DFT results

| compound | space group | case | experiment | functional | remark | result |
|---|---|---|---|---|---|---|
| NaLaSe2 | R-3m, #166 | - | - | derived from HSE06, and from the study of doping limits (r²SCAN, against HSE06's band edges) | - | energy span from the hole-doping limit to the electron-doping limit 2.36 eV |
| Nb3Ir/aluminum phosphide (001) interface | - | - | - | r²SCAN with HSE06 band edges | this method failed its lab check | ΦBn 0.49 eV; ΦBp 1.77 eV |
| Sc3In2Te6 | C2/m | Cd substituting for In, 1 in 6 | - | GGA-PBEsol | - | ΔE_sub 0.20 eV |
| SrPdGeSi2 | I4mm | - | - | r²SCAN | - | average Bader volume of Sr 17.9 Å³; average Bader volume of Pd 22.1 Å³; average Bader volume of Ge 21.4 Å³; average Bader volume of Si 17.7 Å³ |
| B5PAs3Sb | R3m | -0.5% biaxial strain in the (0001) plane | - | MACE-MPA-0 (machine-learned potential) | - | atomic volume 14.2 A^3/atom |
| C12H22Si2 | P2_1/c, #14 | - | - | r²SCAN+rVV10 shifted to the HSE06 gap | - | direct absorption edge (α = 1 μm⁻¹) 5.40 eV; theoretical absorption onset relative to the band gap 0.07 eV; direct absorption edge (α = 10 μm⁻¹) 5.41 eV; direct absorption coefficient at 589 nm 0.00 per μm; ideal solar conversion efficiency of a 0.5 micron thick PV cell without phonon-assisted absorption 0.0 % |
| Hf2TiN | Immm, #71 | - | - | r²SCAN | - | percent change in lattice parameter a per 1% change in volume 0.32; per cent change in b-axis length for a unit-cell volume change of 1 per cent 0.27; Δc/c (%) per 1% ΔV/V 0.40 |
| YIrSi | Pnma | - | - | r²SCAN | - | mean onsite force constant of the yttrium atoms 149 N/m; mean onsite force constant of the iridium atoms 149 N/m; mean onsite force constant of the silicon atoms 160 N/m |
| SbNO | I2_12_12_1, #24 | - | - | HSE06+BSE | - | electron–hole binding energy of the lowest direct excitonic state 0.725 eV; photon energy of the first optically allowed exciton resonance 2.247 eV |
| ordered Hf0.5Zr0.5O2 | Pc, #7 | F_{O}–Mg_{Hf}, an ordered alloy | - | HSE | the host may rearrange around F_O–Mg_Hf(+1) | transition level (1-/1+) above Ev 1.26 eV; transition level (1-/1+) below Ec 4.33 eV |
| Ba3HfO5 | Amm2, #38 | - | - | derived from the study of a defect (r²SCAN, against HSE06's band edges), and from the study of self-trapping (r²SCAN, with the carrier's self-interaction removed) | - | energy change on substituting a proton for a hole -1.28 eV |
| cubic lead fluoride (110)/rhombohedral KSmS2(10-14) junction, lattice match 2 | - | - | - | r²SCAN+rVV10 with HSE06 band edges | 4f levels left out | valence band offset (PbF2 relative to KSmS2) -2.12 eV; conduction band offset (PbF2 relative to KSmS2) 0.216 eV |
| In3Se2S | Immm, #71 | - | - | optB88-vdW | doubtful: it includes the strain energy of another functional's geometry | formation energy -0.55 eV per atom |
| bcc Hf | - | - | - | GGA-PBEsol | - | electronic density of states near the Fermi level (within about 0.2 eV) 1.759 states/eV per atom; average band velocity magnitude at EF 4.165 10⁵ m/s |
| YNi4Cd | F-43m, #216 | +1% biaxial strain in the (001) plane | - | LDA | - | theoretical electronic band gap 0.00 eV |
| BaMnN3 | Cmcm, #63 | - | - | MACE-MPA-0 (machine-learned potential) | - | atomic volume 15.4 A^3/atom |
| Hf6ZnSb2 | P-62m, #189 | - | - | r²SCAN | - | total DOS at the Fermi energy calculated with SOC 0.38 per eV per atom |
| C2H7N4NaO2 | Pnma | - | - | r²SCAN+rVV10 | - | formation energy relative to the convex hull 155 meV/atom; E_coh per atom 4.12 eV per atom; ρ_calc 1.70 g/cc |
| ScRh2Ir | Cmmm, #65 | - | - | r²SCAN | metallic, and in good metals electrons carry most of the heat | Pugh's ductility index (B/G) 2.02; longitudinal elastic wave velocity (vl) 5.53 km s⁻¹; transverse acoustic velocity 3.02 km s⁻¹; average sound speed v_avg 3.37 km s⁻¹; Debye temperature 408 K; minimum phonon thermal conductivity 1.1 W/m-K |
| ZnSb2O6 | P42/mnm | electrons | - | HSE06+SOC | - | S at carrier concentration 1e+18 cm⁻³ and T = 900 K -465 μV/K; S at carrier concentration 1e+19 cm⁻³ and T = 900 K -271 μV/K; S at carrier concentration 1e+20 cm⁻³ and T = 900 K -106 μV/K |
| K2CdSiTe4 | Fmm2, #42 | +2.25% biaxial strain in the (010) plane, other dimensions held | - | r²SCAN | doubtful | average electron effective mass 0.67 m_e |
| Mg3Pd3Au2 | Pmmm, #47 | - | - | r²SCAN | - | total DOS at the Fermi energy calculated with SOC 0.22 per eV per atom |
| Li4Y3NpSe8 | R-3m | - | - | r²SCAN | - | effective mass of electrons in the (001) plane 0.48 m_e; electron mass parallel to the c-axis 0.62 m_e |
| monoclinic LaVO4 | - | - | b = 7.281, c = 6.722 Å (monoclinic (monazite type), powder, P21/n setting, XRD reference data, on the paper's own axes) | r²SCAN0 | - | cell length a 6.695 Å; unit-cell parameter b 7.253 Å; cell length c 8.367 Å; unit cell parameter beta 125.76 degrees |
| SrCaSi | P-62m | - | - | r²SCAN | - | ε1 at 633 nm 8.3; absorptive part ε2 of the complex permittivity for 633 nm light 23 |
| LaY2Te3 | Immm | - | - | r²SCAN+rVV10 | - | bare plasma frequency ωpl 4.53 eV; rms Fermi velocity ⟨v_F²⟩^(1/2) 6.28 ×10⁵ m/s; ρλ 16.0 ×10⁻¹⁶ Ω m²; plasma frequency along the direction where it is lowest 3.72 eV; ħω_p (max) 5.17 eV; ρ0λ along the best axis 12.5 ×10⁻¹⁶ Ω m² |
| TaNb4W3 | Pmna | - | - | r²SCAN | - | average Bader charge of Ta 0.31 e; average Bader charge of Nb 0.41 e; average Bader charge of W -0.65 e |
| LiNbO3-type ZnSnO3 | - | +0.75% biaxial strain in the (11-20) plane | - | BEEF-vdW | doubtful | hole effective mass (harmonic mean over directions) 2.759 m_e |
| hexagonal CdTe | - | +0.75% biaxial strain in the (11-20) plane | CdTe (P63mc): band gap 1.47 eV (film, UV-Vis absorption) | PBEsol0 | - | theoretical electronic band gap 1.82 eV |
| Ta2PdSe4S2 | C2/m, #12 | - | - | r²SCAN+rVV10 | - | DOS at EF 0.16 per eV per atom |
| Cs2Sn2O3 | Pnma | - | density 4.84 g/cm³ (orthorhombic) | r²SCAN+rVV10 | - | formation energy relative to the convex hull 0.0 meV/atom; E_coh per atom 4.06 eV per atom; ρ_calc 4.99 g/cc; spin-orbit-corrected formation energy per atom -1.626 eV per atom |
| Hf3CoAl3Ge2 | P-62m, #189 | - | - | r²SCAN | - | number of electrons in occupied 5d states per Hf atom 3.2; normalized first moment of the occupied Hf 5d projected density of states about EF -2.84 eV; number of electrons in occupied 3d states per Co atom 7.9; normalized first moment of the occupied Co 3d projected density of states about EF -2.38 eV; number of electrons in occupied 3p states per Al atom 2.2; normalized first moment of the occupied Al 3p projected density of states about EF -4.28 eV |